| formula | symmetry | system | theory | remark | result | measured |
|---|---|---|---|---|---|---|
| A15 Ta₃Sb | - | - | PET-OMAD-S (machine-learned potential) | - | polycrystalline longitudinal sound velocity 4.484 km s⁻¹; polycrystalline shear wave velocity 2.429 km s⁻¹; Debye temperature from elastic wave velocities 308.1 K | - |
| CdAl2GeN4 | I-42m | - | DFT (r2SCAN) | - | ρ_calc 5.25 g/cc; signed distance to the hull of all other phases (positive above) 58 meV atom⁻¹; cohesive energy Ec 4.72 eV/atom | - |
| trigonal NiCo₂Cl₆ | P3̄m1, no. 164 | - | r²SCAN+U | the magnetic order is undecided | maximum magnetic moment on an individual atom 2.67 μB; magnetisation μ0M 0.12 T; E(lowest non-FM order) − E(FM) 0.0 meV per magnetic atom | - |
| hexagonal ThIrSn | P6̄2m, no. 189 | - | DFT (r2SCAN) | - | cell volume per atom 22.7 Å³/atom | - |
| Co2NbMoO8 | P1 | - | DFT (r2SCAN) | - | ρ_calc 4.97 g/cc; signed distance to the hull of all other phases (positive above) 61 meV atom⁻¹; cohesive energy Ec 5.67 eV/atom | - |
| CuAu-ordered Ga2SbAs | P-4m2 | - | DFT (r2SCAN) | - | cell volume per atom 25.7 Å³/atom | - |
| orthorhombic RbCdScTe₃ | Cmcm, no. 63 | - | DFT (r2SCAN) | without LO-TO splitting | highest phonon wavenumber at q = 0 (without LO–TO splitting) 218 1/cm | - |
| Rb3HgCl5 | Fm-3m | - | hybrid DFT (HSE06) | - | theoretical VBM–CBM gap 4.15 eV | - |
| Na2AlRhO4 | C2/m | - | hybrid DFT (HSE06) | - | theoretical VBM–CBM gap 3.69 eV | - |
| ZnIn2Te2Se2 | C2 | - | DFT (r2SCAN) | - | ρ_calc 5.41 g/cc; signed distance to the hull of all other phases (positive above) 15 meV atom⁻¹ | - |
| monoclinic RbNaMg₃O₄ | Cm, no. 8 | - | DFT (r2SCAN) | - | ΔHf -2.33 eV/atom | - |
| orthorhombic SrZrF₆ | Cmme, no. 67 | - | DFT (r2SCAN) | - | cell volume per atom 13.8 Å³/atom | - |
| monoclinic MnSiO₃ | C2/c, no. 15 | - | r²SCAN+U | - | theoretical smallest direct gap 3.37 eV | - |
| hexagonal Li₂Pt | P6/mmm, no. 191 | - | hybrid DFT (HSE06) | - | ρ_calc 8.63 g/cc; signed distance to the hull of all other phases (positive above) -61 meV atom⁻¹ | - |
| rhombohedral Na₃Tl₂ | R3̄m, no. 166 | - | DFT (r2SCAN) | - | cell volume per atom 26.9 Å³/atom | - |
| Li4SrN2 | I41/amd | - | DFT (r2SCAN) | - | ΔHf -0.53 eV/atom | - |
| trigonal HgNi₂Te₃ | P3̄m1, no. 164 | - | r²SCAN+rVV10 | - | shear modulus of elasticity 24 GPa; Young's modulus of elasticity 63 GPa | - |
| LiSrN | P4/nmm | - | r²SCAN+rVV10 | - | ΔHf -0.56 eV/atom | - |
| B20 RuSi | - | - | DFT (LDA) | - | cell volume per atom 12.8 Å³/atom | - |
| cubic BN | F4̄3m, no. 216 | -2.4% uniaxial strain parallel to [110] | DFT (LDA) | - | cell volume per atom 5.6 Å³/atom | unstrained BN (F-43m): volume 5.91 Å³/atom (diffraction) |
| orthorhombic BaAlH₅ | Pna2₁, no. 33 | - | DFT (r2SCAN) | - | ρ_calc 3.43 g/cc; signed distance to the hull of all other phases (positive above) -42 meV atom⁻¹; cohesive energy Ec 2.91 eV/atom | - |
| tetragonal NaLaNi₃As₃O | P4/nmm, no. 129 | - | DFT (r2SCAN) | - | cell volume per atom 16.8 Å³/atom | - |
| orthorhombic HgAs₂ | Pna2₁, no. 33 | - | r²SCAN+rVV10 | - | first-step O₂ uptake by mass 13.7 % | - |
| tetragonal RaAg₂Si₂ | I4/mmm, no. 139 | - | DFT (r2SCAN) | - | cell volume per atom 22.9 Å³/atom | - |